Zn4AgInLa6 in No. 139, -2.4% uniaxial strain parallel to [001]
functional: PET-OMat-S (machine-learned potential)
remark: without LO-TO splitting
highest phonon wavenumber at q = 0 (without LO–TO splitting): 130 1/cm

Al3GaInAs5 in No. 44
functional: PBEsol
remark: without LO-TO splitting
highest phonon wavenumber at q = 0 (without LO–TO splitting): 375 1/cm

Pb3CdSe4 in No. 121
functional: MACE-MPA-0 (machine-learned potential)
remark: without LO-TO splitting
highest phonon wavenumber at q = 0 (without LO–TO splitting): 139 1/cm

SrBaO2 in No. 187
functional: PBEsol
remark: without LO-TO splitting
highest phonon wavenumber at q = 0 (without LO–TO splitting): 449 1/cm

InFeLa3 in No. 99
functional: PET-OMat-S (machine-learned potential)
remark: without LO-TO splitting
highest phonon wavenumber at q = 0 (without LO–TO splitting): 173 1/cm

Be in No. 194
functional: r2SCANh
remark: without LO-TO splitting
highest phonon wavenumber at q = 0 (without LO–TO splitting): 720 1/cm

MgCd2Se2Te in No. 71, in the unit cell of Pb2MgSe2Te
functional: SevenNet-0 (machine-learned potential)
remark: without LO-TO splitting
highest phonon wavenumber at q = 0 (without LO–TO splitting): 112 1/cm

InGaAlN3 in Cm
functional: PBEsol
remark: without LO-TO splitting
highest phonon wavenumber at q = 0 (without LO–TO splitting): 692 1/cm

LiBC in P63/mmc
functional: PBEsol
remark: without LO-TO splitting
highest phonon wavenumber at q = 0 (without LO–TO splitting): 1181 1/cm
experiment: highest zone-centre phonon = 1167 cm⁻¹ (hexagonal, alternating B-C layers, single crystal, polarized Raman backscattering)

LiNi4Sb in No. 12
functional: HSE06
remark: without LO-TO splitting
highest phonon wavenumber at q = 0 (without LO–TO splitting): 478 1/cm

CdMgZnSSe2 in Cc, +0.75% uniaxial strain along [010]
functional: PBEsol
remark: without LO-TO splitting
highest phonon wavenumber at q = 0 (without LO–TO splitting): 335 1/cm

ScInSnF6 in P3m1
functional: r2SCAN+rVV10
remark: without LO-TO splitting
highest phonon wavenumber at q = 0 (without LO–TO splitting): 518 1/cm

RhZnSr2O6 in No. 14
functional: r2SCAN
remark: without LO-TO splitting
highest phonon wavenumber at q = 0 (without LO–TO splitting): 696 1/cm

KMgPO4·H2O in Pmn21
functional: r2SCAN
remark: without LO-TO splitting
highest phonon wavenumber at q = 0 (without LO–TO splitting): 3577 1/cm

Ti2WZrSi4 in No. 47
functional: PET-OMat-S (machine-learned potential)
remark: without LO-TO splitting
highest phonon wavenumber at q = 0 (without LO–TO splitting): 383 1/cm

Cu2GeTe3 in Imm2, -1.5% uniaxial strain along [001]
functional: PBEsol
remark: without LO-TO splitting
highest phonon wavenumber at q = 0 (without LO–TO splitting): 218 1/cm

AgSc2AsSe2 in I-4m2
functional: r2SCAN
remark: without LO-TO splitting
highest phonon wavenumber at q = 0 (without LO–TO splitting): 278 1/cm

W2TaHfC4 in No. 65
functional: PBEsol
remark: without LO-TO splitting
highest phonon wavenumber at q = 0 (without LO–TO splitting): 738 1/cm

Sn3ZrS7Se in No. 156, shear strain of +1.12% between the [11-20] and [1-100] directions
functional: rVV10
remark: without LO-TO splitting
highest phonon wavenumber at q = 0 (without LO–TO splitting): 328 1/cm

ScLuO3 in No. 62
functional: r2SCAN
remark: without LO-TO splitting
highest phonon wavenumber at q = 0 (without LO–TO splitting): 676 1/cm

In6Se7 in P21/m
functional: r2SCAN+rVV10
remark: without LO-TO splitting
highest phonon wavenumber at q = 0 (without LO–TO splitting): 225 1/cm

Ba2GeSe4 in No. 40
functional: PBEsol
remark: without LO-TO splitting
highest phonon wavenumber at q = 0 (without LO–TO splitting): 271 1/cm

InFeF6 in No. 148
functional: r2SCAN+U
remark: without LO-TO splitting
highest phonon wavenumber at q = 0 (without LO–TO splitting): 614 1/cm

Heusler MnCo2Sb in No. 225, at 1.5 gigapascals
functional: CHGNet 0.3.0 (machine-learned potential)
remark: without LO-TO splitting
highest phonon wavenumber at q = 0 (without LO–TO splitting): 148 1/cm

ZrWS2Se2 in No. 156
functional: rVV10
remark: without LO-TO splitting
highest phonon wavenumber at q = 0 (without LO–TO splitting): 365 1/cm

Sr2GeO4 in No. 14
functional: r2SCAN
remark: without LO-TO splitting
highest phonon wavenumber at q = 0 (without LO–TO splitting): 800 1/cm

V8N in No. 225
functional: r2SCAN
remark: without LO-TO splitting
highest phonon wavenumber at q = 0 (without LO–TO splitting): 643 1/cm

Al14Ca12O33 in No. 82
functional: B3LYP
remark: without LO-TO splitting
highest phonon wavenumber at q = 0 (without LO–TO splitting): 919 1/cm

Mn3BeTe4 in No. 156, in the unit cell of BeCd3Te4
functional: PBEsol
remark: without LO-TO splitting
highest phonon wavenumber at q = 0 (without LO–TO splitting): 408 1/cm

NH3 in No. 198
functional: r2SCAN+rVV10
remark: without LO-TO splitting
highest phonon wavenumber at q = 0 (without LO–TO splitting): 3504 1/cm

Ga2In2BAs5 in No. 119, +4.5% strain along the [110] axis, no transverse cell relaxation
functional: GFN1-xTB (tight binding)
remark: without LO-TO splitting
highest phonon wavenumber at q = 0 (without LO–TO splitting): 499 1/cm

SnPb2CaTe4 in No. 123
functional: r2SCAN
remark: without LO-TO splitting
highest phonon wavenumber at q = 0 (without LO–TO splitting): 147 1/cm